Computed values

1. orthorhombic Bi₂₄V₂O₄₁ (P222): PBEsol formation energy -1.39 eV per atom
2. orthorhombic NbW₃CN₃ (Amm2): MACE-MPA-0 (machine-learned potential) formation energy -0.36 eV per atom
3. trigonal HgBe₄Se₅ (P3): r²SCAN+rVV10 formation energy -0.75 eV per atom
4. rhombohedral ScInS₂ (R-3m): PBEsol formation energy -1.35 eV per atom
5. GeSi2Se6 (P-31m): r²SCAN+rVV10 formation energy -0.32 eV per atom
6. monoclinic silver(I) thiocyanate: r2SCAN formation energy 0.21 eV per atom [lab value: formation enthalpy = 88 kJ/mol (298 K)]
7. orthorhombic V₁₂CrSi₃ (Pmmm): r2SCAN formation energy -0.38 eV per atom
8. monoclinic Ca₂MgTeS₂ (C2/c): HSE06 formation energy -1.82 eV per atom
9. orthorhombic BaCoSi₂ (Pmmn): r2SCAN formation energy -0.46 eV per atom
10. KCdPO4 (Cmcm): r2SCAN formation energy -2.18 eV per atom
11. cubic Pd₃Se₄ (Fd-3m): r2SCAN formation energy -0.33 eV per atom
12. orthorhombic La₂Cr₃O₁₂ (Fddd): r2SCAN formation energy -2.49 eV per atom
13. NaSr2RuO6 (P21/c): r2SCAN formation energy -2.00 eV per atom
14. tetragonal CuZn₂AlS₄ (I-42m): r2SCAN formation energy -0.98 eV per atom
15. Ti2V2GeSi (P4mm): LDA formation energy -0.68 eV per atom
16. Sc2S (P-3m1): HSE06 (remark: doubtful: it includes the strain energy of another functional's geometry) formation energy -1.37 eV per atom
17. rhombohedral In₄GaP₃As₂ (R3m): N12 formation energy -0.18 eV per atom
18. triclinic C₁₆H₆AuCuF₁₀N₂ (P1): r²SCAN+rVV10 formation energy -0.47 eV per atom
19. rhombohedral KTi₂V₃O₁₂ (R-3c): r2SCAN formation energy -2.81 eV per atom
20. Li4CuBr5 (R3m): TM (remark: doubtful: it includes the strain energy of another functional's geometry) formation energy -1.41 eV per atom
21. orthorhombic Ag₂BO₂F (Cmcm): r2SCAN formation energy -1.43 eV per atom
22. rhombohedral Al₇NP₃As₃ (R3m): PBEsol formation energy -0.47 eV per atom
23. monoclinic La₆IrPd₂ (P2₁/c): r2SCAN formation energy -0.59 eV per atom
24. cubic Ga₄ON₃ (P-43m): r2SCAN formation energy -0.70 eV per atom
25. trigonal ZnSnWO₆ (P-31c): r2SCAN formation energy -1.94 eV per atom
26. V2FeIr9 (P4/mmm): r2SCAN (remark: not the ground state) formation energy -0.39 eV per atom
27. trigonal SnCdS₂ (P-3m1): PET-MAD-S 1.6 (machine-learned potential) formation energy -0.52 eV per atom
28. tetragonal Ti₄WRu₃ (P4/mmm): AM05 formation energy -0.53 eV per atom
29. NbW (Pm-3m): RPA@r²SCAN formation energy -0.03 eV per atom
30. monoclinic YSc₅As₆ (C2/m): r2SCAN formation energy -1.61 eV per atom
31. monoclinic KTlIn₂I₄ (P2/m): r²SCAN+rVV10 formation energy -0.82 eV per atom
32. cubic Mg₃Co₂Zn (Fd-3m): r²SCAN+rVV10 formation energy 0.03 eV per atom